DFT results

AlO(OH) (Pmn21) by vdW-DF3-opt2 -> average volume per atom 7.1 Å3/atom; vs observed: volume = 7.05 Å³/atom (diffraction)
Mg2GeO4 (Pnma, orthorhombic), substitutional bismuth impurity at the magnesium site (Bi_{Mg}) by a hydrogen-like model (on r²SCAN's band mass) (remark: a hydrogen-like estimate) -> donor level below the CBM (HSE06) 0.10 eV
V2CoRhGe2 (Pm, monoclinic) by r²SCAN shifted to the HSE06 gap -> refractive index extrapolated to infinite wavelength 4.65, high-frequency dielectric constant ε∞ 21.6, optical constant n at 589 nm 7.58, birefringence in the long-wavelength limit 0.079, 589 nm birefringence 0.467, threshold energy for direct absorption of 1 per micrometer 1.58 eV
SnS2 (R-3m, rhombohedral), substitutional antimony impurity at the tin site (Sb_{Sn}), Wyckoff position 3a (0, 0, 0) by r²SCAN+rVV10 with HSE06 band edges -> luminescence band width at 300 K for capture of a hole by the defect with charge 0 0.34 eV
Sr2BiTaO6 (C2/m, monoclinic) by DFT (r2SCAN) -> wavenumber ν̃ of the most intense IR line 60 cm-1, intensity of the strongest infrared line 2074 km/mol, summed IR intensity ΣI_IR 15306 km/mol, maximum polar-mode LO frequency ωLO 666 cm-1
α-Zr5Si4 by DFT (r2SCAN) -> 1D u_rms(Zr) at 298 K 0.062 Å, 1D u_rms(Si) at 298 K 0.070 Å
NaLi2ScP2 (P-3m1, trigonal) by DFT (r2SCAN) -> average volume per atom 16.8 Å3/atom
Ni3Au3InSn5 (P3m1, trigonal), neutral gold antisite on the nickel site (Au_{Ni}) (site 2 of 3), 36 atoms per supercell by hybrid DFT (HSE06) -> D(E) averaged from about 0.4 eV below to about 0.4 eV above EF 0.331 states/eV per atom